r2SCAN+D4 gives tetragonal LiLaOI₂ in P4/nmm a volume of 28 Å³/atom. r2SCAN+rVV10 predicts that tetragonal Hg-Tl-Bi compound HgTl₃Bi in I4mm has a volume of 29 Å³/atom. PBE gives orthorhombic strontium gold nitride (Sr₂AuN) in Cmcm a volume of 24 Å³/atom. Experiment gives it a volume of 23.61 Å³/atom (diffraction). PBE gives hcp zinc metal in P6₃/mmc a volume of 15 Å³/atom. Experiment gives Zn (P63/mmc) a volume of 15.21 Å³/atom (diffraction). PBEsol predicts that cubic Li-Cu-Zn compound LiCu₂Zn in Fm3̄m has a volume of 12 Å³/atom. PBE gives tetragonal Zn₄SnSeTe₄ in P4mm a volume of 29 Å³/atom. PET-OMAD-S (machine-learned potential) gives cubic Li₄HI₃ in Pm3̄m a volume of 23 Å³/atom. PBEsol predicts that galena (PbS) in Fm-3m (+2.4% biaxial strain in the (001) plane) has a volume of 27 Å³/atom. Measurements on unstrained PbS (Fm-3m) find a volume of 26.06 Å³/atom (250 K, diffraction). r2SCAN+U predicts that CaMn4O5 in I4/m has a volume of 11 Å³/atom. MACE-MPA-0 (machine-learned potential) gives hexagonal lutetium gold germanide (LuAuGe) in P6₃mc (P = 4 GPa) a volume of 19 Å³/atom. In experiments on LuAuGe (P63mc) at ambient pressure, the volume is 19.68 Å³/atom (diffraction). r2SCAN predicts that orthorhombic iron palladium boride (Fe₃PdB₂) in Fmm2 has a volume of 10 Å³/atom. r2SCAN predicts that monoclinic Sr₂SiO₃(CO₃) in P2₁ has a volume of 14 Å³/atom. PBEsol predicts that L10 NiCu has a volume of 11 Å³/atom. PBEsol gives LiLuOF2 in P21/c a volume of 12 Å³/atom. r2SCAN predicts that triclinic K₂PbH₂S₃ in P1 has a volume of 24 Å³/atom. PBE predicts that hexagonal vanadium tin carbide (V₄SnC₃) in P6₃/mmc has a volume of 11 Å³/atom.